Within r²SCAN, In2Mg4Ba in R-3m is found to have an energy above the convex hull of 18 meV per atom, a crystal binding energy relative to isolated atoms of 2.24 eV atom⁻¹, a density of states at the Fermi energy of 0.40 per eV per atom, a bare electronic specific heat coefficient γ of 6.58 mJ/(mol K²) and a crystal density of 3.91 g/cc.

Within r²SCAN, Zn2Cu3Pt3 in Pmmm is found to have an energy above the convex hull of 27 meV per atom, a crystal binding energy relative to isolated atoms of 4.33 eV atom⁻¹, a density of states at the Fermi energy of 0.26 per eV per atom, a bare electronic specific heat coefficient γ of 4.88 mJ/(mol K²), a crystal density of 14.04 g/cc and a heat of formation with spin-orbit effects included of -0.349 eV atom⁻¹.

Sc6Ag5Zn in Immm was studied in r²SCAN, where its energy above the convex hull equals 3 meV per atom, its crystal binding energy relative to isolated atoms equals 3.62 eV atom⁻¹, its density of states at the Fermi energy equals 0.66 per eV per atom, its bare electronic specific heat coefficient γ equals 18.7 mJ/(mol K²) and its crystal density equals 6.14 g/cc.

Within r²SCAN, Rh2In2O7 in Fd-3m is found to have an energy above the convex hull of 41 meV per atom, a crystal binding energy relative to isolated atoms of 4.55 eV atom⁻¹, a density of states at the Fermi energy of 0.38 per eV per atom, a bare electronic specific heat coefficient γ of 10.0 mJ/(mol K²) and a crystal density of 7.39 g/cc.

CrB-type NbB in Cmcm was studied in r²SCAN, where its energy above the convex hull equals 0.0 meV per atom, its crystal binding energy relative to isolated atoms equals 7.16 eV atom⁻¹, its density of states at the Fermi energy equals 0.23 per eV per atom, its bare electronic specific heat coefficient γ equals 1.10 mJ/(mol K²) and its crystal density equals 7.54 g/cc. Experiment gives it a Sommerfeld coefficient of 1.39 mJ/(mol K²) (roughly) and a density of 7.5 g/cm³ (theoretical (X-ray) density).

Within r²SCAN, SnZn4Au3Sr2 in P-4m2 is found to have an energy above the convex hull of 34 meV per atom, a crystal binding energy relative to isolated atoms of 2.82 eV atom⁻¹, a density of states at the Fermi energy of 0.44 per eV per atom, a bare electronic specific heat coefficient γ of 10.3 mJ/(mol K²), a crystal density of 8.79 g/cc and a heat of formation with spin-orbit effects included of -0.524 eV atom⁻¹.

MnScSi2 in Pbam was studied in r²SCAN, where its energy above the convex hull equals 7 meV per atom, its crystal binding energy relative to isolated atoms equals 4.74 eV atom⁻¹, its density of states at the Fermi energy equals 0.29 per eV per atom, its bare electronic specific heat coefficient γ equals 2.72 mJ/(mol K²) and its crystal density equals 4.36 g/cc.

Within r²SCAN, Sc2Hf2Zr5 in C2/m is found to have an energy above the convex hull of 90 meV per atom, a crystal binding energy relative to isolated atoms of 5.40 eV atom⁻¹, a density of states at the Fermi energy of 1.37 per eV per atom, a bare electronic specific heat coefficient γ of 28.98 mJ/(mol K²), a crystal density of 7.14 g/cc and a heat of formation with spin-orbit effects included of 0.064 eV atom⁻¹.

SrAgAlSn2 in I-4m2 was studied in r²SCAN, where its energy above the convex hull equals 68 meV per atom, its crystal binding energy relative to isolated atoms equals 3.27 eV atom⁻¹, its density of states at the Fermi energy equals 0.29 per eV per atom, its bare electronic specific heat coefficient γ equals 3.40 mJ/(mol K²), its crystal density equals 5.89 g/cc and its heat of formation with spin-orbit effects included equals -0.312 eV atom⁻¹.

Within r²SCAN, Al3Ir2CoZrHf2 in Amm2 is found to have an energy above the convex hull of 37 meV per atom, a crystal binding energy relative to isolated atoms of 6.19 eV atom⁻¹, a density of states at the Fermi energy of 0.48 per eV per atom, a bare electronic specific heat coefficient γ of 10.08 mJ/(mol K²), a crystal density of 10.86 g/cc and a heat of formation with spin-orbit effects included of -0.842 eV atom⁻¹.

Al3Dy in R-3m was studied in r²SCAN, where its energy above the convex hull equals 0.0 meV per atom, its density of states at the Fermi energy equals 0.29 per eV per atom, its bare electronic specific heat coefficient γ equals 2.76 mJ/(mol K²) and its crystal density equals 5.27 g/cc. Measurements on Al3Dy (phase not stated) find a density of 5.267 g/cm³ (X-ray density).

Sn7Rh2La3 in Cmmm was studied in r²SCAN, where its energy above the convex hull equals 1 meV per atom, its crystal binding energy relative to isolated atoms equals 4.56 eV atom⁻¹, its density of states at the Fermi energy equals 0.52 per eV per atom, its bare electronic specific heat coefficient γ equals 14.6 mJ/(mol K²), its crystal density equals 7.82 g/cc and its heat of formation with spin-orbit effects included equals -0.770 eV atom⁻¹.

BiPtCa4 in C2/c was studied in r²SCAN, where its energy above the convex hull equals 104 meV per atom, its crystal binding energy relative to isolated atoms equals 3.50 eV atom⁻¹, its density of states at the Fermi energy equals 0.60 per eV per atom, its bare electronic specific heat coefficient γ equals 8.52 mJ/(mol K²), its crystal density equals 4.91 g/cc and its heat of formation with spin-orbit effects included equals -0.764 eV atom⁻¹.

Zn2Au2AgMg in P-3m1 was studied in r²SCAN, where its energy above the convex hull equals 0.0 meV per atom, its crystal binding energy relative to isolated atoms equals 2.72 eV atom⁻¹, its density of states at the Fermi energy equals 0.24 per eV per atom, its bare electronic specific heat coefficient γ equals 3.36 mJ/(mol K²), its crystal density equals 11.08 g/cc and its heat of formation with spin-orbit effects included equals -0.328 eV atom⁻¹.

Within r²SCAN, AuPd4Ba2Sb3 in P-4m2 is found to have an energy above the convex hull of 15 meV per atom, a crystal binding energy relative to isolated atoms of 3.96 eV atom⁻¹, a density of states at the Fermi energy of 0.46 per eV per atom, a bare electronic specific heat coefficient γ of 10.8 mJ/(mol K²), a crystal density of 8.75 g/cc and a heat of formation with spin-orbit effects included of -0.798 eV atom⁻¹.

Au2Pd5Fe2 in C2/m was studied in r²SCAN, where its energy above the convex hull equals 44 meV per atom, its crystal binding energy relative to isolated atoms equals 4.19 eV atom⁻¹, its density of states at the Fermi energy equals 0.57 per eV per atom, its bare electronic specific heat coefficient γ equals 12.06 mJ/(mol K²), its crystal density equals 12.74 g/cc and its heat of formation with spin-orbit effects included equals -0.119 eV atom⁻¹.

Within r²SCAN, AlPdY in P2_1/m is found to have an energy above the convex hull of 21 meV per atom, a crystal binding energy relative to isolated atoms of 4.83 eV atom⁻¹, a density of states at the Fermi energy of 0.51 per eV per atom, a bare electronic specific heat coefficient γ of 3.57 mJ/(mol K²) and a crystal density of 6.19 g/cc.

GdCo4B in P6/mmm was studied in r²SCAN, where its energy above the convex hull equals 44 meV per atom, its crystal binding energy relative to isolated atoms equals 5.05 eV atom⁻¹, its density of states at the Fermi energy equals 0.57 per eV per atom, its bare electronic specific heat coefficient γ equals 8.04 mJ/(mol K²) and its crystal density equals 8.99 g/cc.

Ni4CaSb12 in Im-3 was studied in r²SCAN, where its energy above the convex hull equals 59 meV per atom, its crystal binding energy relative to isolated atoms equals 3.22 eV atom⁻¹, its density of states at the Fermi energy equals 0.65 per eV per atom, its bare electronic specific heat coefficient γ equals 26.0 mJ/(mol K²), its crystal density equals 7.25 g/cc and its heat of formation with spin-orbit effects included equals -0.203 eV atom⁻¹.

Ga3Pt4Y2 in Cmce was studied in r²SCAN, where its energy above the convex hull equals 6 meV per atom, its crystal binding energy relative to isolated atoms equals 5.49 eV atom⁻¹, its density of states at the Fermi energy equals 0.45 per eV per atom, its bare electronic specific heat coefficient γ equals 9.54 mJ/(mol K²), its crystal density equals 12.1 g/cc and its heat of formation with spin-orbit effects included equals -1.081 eV atom⁻¹.

PdIrCo2 in P4/mmm was studied in r²SCAN, where its energy above the convex hull equals 64 meV per atom, its crystal binding energy relative to isolated atoms equals 5.11 eV atom⁻¹, its density of states at the Fermi energy equals 0.74 per eV per atom, its bare electronic specific heat coefficient γ equals 6.96 mJ/(mol K²), its crystal density equals 13.15 g/cc and its heat of formation with spin-orbit effects included equals 0.054 eV atom⁻¹.

Within r2SCAN+rVV10, ScCa2SrSe4 in P2/m is found to have an energy above the convex hull of 83 meV per atom, a crystal binding energy relative to isolated atoms of 4.82 eV atom⁻¹, a density of states at the Fermi energy of 0.34 per eV per atom, a bare electronic specific heat coefficient γ of 6.48 mJ/(mol K²) and a crystal density of 4.36 g/cc.

Within r²SCAN, Sn4GaPt3Y2 in P-4m2 is found to have an energy above the convex hull of 145 meV per atom, a crystal binding energy relative to isolated atoms of 4.84 eV atom⁻¹, a density of states at the Fermi energy of 0.24 per eV per atom, a bare electronic specific heat coefficient γ of 5.6 mJ/(mol K²), a crystal density of 10.02 g/cc and a heat of formation with spin-orbit effects included of -0.709 eV atom⁻¹.

Within r²SCAN, Co5Ta3B2 in P4/mbm is found to have an energy above the convex hull of 39 meV per atom, a crystal binding energy relative to isolated atoms of 6.36 eV atom⁻¹, a density of states at the Fermi energy of 0.26 per eV per atom, a bare electronic specific heat coefficient γ of 6.2 mJ/(mol K²), a crystal density of 12.4 g/cc and a heat of formation with spin-orbit effects included of -0.373 eV atom⁻¹.